Simulation summary

When PtTe5 [Cmmm] is calculated with DFT-HSE06 (remark: doubtful: it includes the strain energy of another functional's geometry), the ΔE_f is -0.15 eV atom⁻¹.
We ran r2SCAN+rVV10 on the 99Ru Mössbauer spectrum of RuY2 [I4/mmm, #139] and found that its Ru isomer shift δ (vs. Ru metal) is 0.03 mm/s, its Ru quadrupole coupling constant is 0.49 mm/s, its V_zz at the Ru nucleus is 6.30 ×10²¹ V/m² and its electric field gradient asymmetry η at the ruthenium nucleus is 0.00.
We ran DFT-r2SCAN on VPaCd2O6 [R3, #146] and found that its calculated E_g (direct) is 0.88 eV and its calculated fundamental gap including spin–orbit effects is 0.49 eV.
When Bi4Ni5Mg4 [R3m, #160] is calculated with DFT-r2SCAN, the partial DOS of Ni 3d states at E_F per eV and Ni atom is 0.60, the partial DOS of Bi 6s states at E_F per eV and Bi atom is 0.046 and the partial DOS of Bi 6p states at E_F per eV and Bi atom is 0.48.
When ZrHf2GeO8 [C2/m, #12] is calculated with GW (G₀W₀@HSE06), the calculated minimum vertical band gap is 4.663 eV.
We ran DFT-r2SCAN on Tl2PbMnO6 [R3] and found that its hole effective mass in the ab plane is 1.7 m₀ and its effective mass of holes in the c direction is 1.6 m₀.
We ran DFT-r2SCAN on Rh2GaLi3O6 [C2/m, #12] and found that its Ga–O nearest-neighbor distance is 2.01 Å, its Rh–O nearest-neighbor distance is 2.05 Å and its Li–O nearest-neighbor distance is 2.14 Å.
We ran r2SCAN + spin-orbit coupling on holes in KNaTe [Pnma] and found that its Seebeck coefficient (1e+18 cm⁻³ doping, 600 K) is 662 μV K⁻¹, its Seebeck coefficient (1e+19 cm⁻³ doping, 600 K) is 465 μV K⁻¹, its Seebeck coefficient (1e+20 cm⁻³ doping, 600 K) is 273 μV K⁻¹ and its Seebeck coefficient (1e+21 cm⁻³ doping, 600 K) is 106 μV K⁻¹.
When ScLa3As5 [P6_3/mcm, #193] is calculated with DFT-r2SCAN, the n(As 4p) per atom summed over filled states is 3.7 and the band center ε_4p − E_F of occupied As states is -2.02 eV.
When the (100) face of Ta2ZnN4 [Fd-3m, #227] (another cut) is calculated with DFT-r2SCAN (remark: may be polar), the E_surf is 1.62 J/m2.
When Td-tungsten telluride is calculated with DFT-HSE06, the spin moment at the W site is 0.00 Bohr magnetons.
When the rock salt-type LiF(110)/Nb(110) interface is calculated with r2SCAN+rVV10 (remark: this method failed a lab check: a work of adhesion's change between two substrates), the work of separation is 0.66 J/m2, the adhesion work (no more than twice the surface energy of the metal) is 0.66 J/m2 and the contact angle is 137 degrees.
When a Ga dopant on an In site (site 1 of 2) in indium(III) antimonide [Cmcm, #63] (8.33% Ga) is calculated with r2SCAN+D4+SOC (remark: doubtful: the k-mesh, or the interpolation on it, may be too coarse), the average DOS within approximately ±0.4 eV of the Fermi level is 0.371 states/eV per atom.
We ran DFT-HSE06 on the (001) surface of Pt5Ag6 [C2/m] (13.3 Å film) and found that its vacuum work function is 4.74 eV.
When Co2La [Fd-3m, #227] (spins ferromagnetic) is calculated with DFT-r2SCAN (remark: doubtful), the spin polarisation of the electronic states near the Fermi level is -48.83 %.
We ran DFT-r2SCAN on HgSe [P3221] (-2.25% uniaxial strain along [1-100]) and found that its V/N is 27.6 Å³ per atom. As measured, unstrained HgSe (F-43m) has a volume of 28.15 Å³/atom (diffraction).
When a hexagonal YGa2(0001)/rhombohedral CdCN2(01-12) stack is calculated with r2SCAN+rVV10 with HSE06 band edges (remark: this method failed a lab check: a barrier's change between two metals on one substrate), the n-type Schottky barrier height is 1.22 eV and the p-type Schottky barrier height is 2.37 eV.
When S vacancy in Ba2SeS [R-3m] is calculated with DFT-HSE06 (remark: further charges may be stable), the (2+/+) charge transition level above the VBM is 1.67 eV, the (2+/+) charge transition level below the CBM is 1.23 eV, the (+/0) charge transition level above the VBM is 2.81 eV and the (+/0) charge transition level below the CBM is 0.09 eV.
We ran DFT-r2SCAN on In2Au9Cu [P4/mmm, #123] and found that its real permittivity ε′ at 633 nm is -11 and its optical dielectric constant (imaginary part, 633 nm) is 8.6.
We ran DFT-r2SCAN on perovskite cadmium titanium oxide [Pnma, #62] and found that its V_zz at the Cd nucleus is -5.71 ×10²¹ V/m², its electric field gradient asymmetry η at the cadmium nucleus is 0.31, its V_zz at the Ti nucleus is 0.67 ×10²¹ V/m², its electric field gradient asymmetry η at the titanium nucleus is 0.47, its size of the Ti NMR quadrupolar coupling C_Q is 3.99 MHz and its highest NQR transition frequency for Ti is 0.836 MHz.
When Ag6Ca2Sr [P6/mmm, #191] is calculated with DFT-r2SCAN, the ħω_p (intraband, unscreened) is 5.39 eV, the lowest of the three principal unscreened plasma energies is 4.56 eV, the lowest volume plasmon energy E_p is 3.90 eV, the width of the transparent window on the high-energy side of the plasmon is 0.00 eV, the Q_LSP (−ε′/ε″) at 633 nm is 0.86 and the solar energy absorption of an opaque layer is 30 %.
When Ta2Tl2O7 [Fd-3m, #227] is calculated with DFT-r2SCAN, the g(E_F) is 0.038 per eV per atom.
We ran DFT-r2SCAN on a neutral vacancy on the O sublattice in kilchoanite (tricalcium disilicate) (site 8c at 0.04 0.68 0.67, O-rich) and found that its defect formation enthalpy ΔH_f is 5.78 eV.
When Hg3Ca5 [I4/mcm, #140] is calculated with DFT-r2SCAN, the Bader partial charge averaged over Ca sites is 1.28 e and the Bader partial charge averaged over Hg sites is -2.12 e.